monoclinic B2S3: theory against experiment

Volume. Calculations give 21.29 Å³/atom with r2SCAN meta-GGA, 19.15 Å³/atom with vdW-DF3-opt2, 19.36 Å³/atom with vdW-DF-cx, 19.67 Å³/atom with rVV10, 20.77 Å³/atom with SCAN, 18.34 Å³/atom with DFT-LDA, 19.51 Å³/atom with rev-vdW-DF2, 20.66 Å³/atom with DFT (PBEsol), 22.77 Å³/atom with BEEF-vdW, 24.96 Å³/atom with HSE06 hybrid DFT, 21.12 Å³/atom with PET-OMATPES (a learned potential that was trained on r2SCAN), at its own relaxed structure and not DFT's, 19.75 Å³/atom with optB88-vdW, 20.8 Å³/atom with LAK and 24.96 Å³/atom with PBE0. Experiment gives 20.04 Å³/atom (diffraction).

Density. Calculations give 1.84 g/cm³ with r2SCAN meta-GGA. Experiment gives 1.93 g/cm³ (monoclinic) and 1.95 g/cm³ (monoclinic, directly measured density).

Formation energy. Calculations give -0.388 eV/atom with DFT (PBEsol), -0.403 eV/atom with PBE+D3, -0.502 eV/atom with PET-MAD (a learned potential that was trained on r2SCAN), at its own relaxed structure and not DFT's, -0.43 eV/atom with optB86b-vdW, -0.433 eV/atom with MACE-MPA-0 (a learned potential that was trained on PBE), at its own relaxed structure and not DFT's, -0.429 eV/atom with rev-vdW-DF2, -0.473 eV/atom with HSE06 hybrid DFT, -0.494 eV/atom with r2SCAN meta-GGA, -0.423 eV/atom with PET-OMat (a learned potential that was trained on PBE), at its own relaxed structure and not DFT's, -0.448 eV/atom with HSE06+D3, -0.378 eV/atom with DFT-LDA, -0.472 eV/atom with PBE0, -0.479 eV/atom with r2SCAN+rVV10 and -0.413 eV/atom with vdW-DF-cx. In the lab it is -60.3 kcal/mol, or -0.523 eV/atom (formation enthalpy, 298.15 K, crystalline) and -60.4 kcal/mol, or -0.524 eV/atom (formation enthalpy, 298.15 K, crystalline).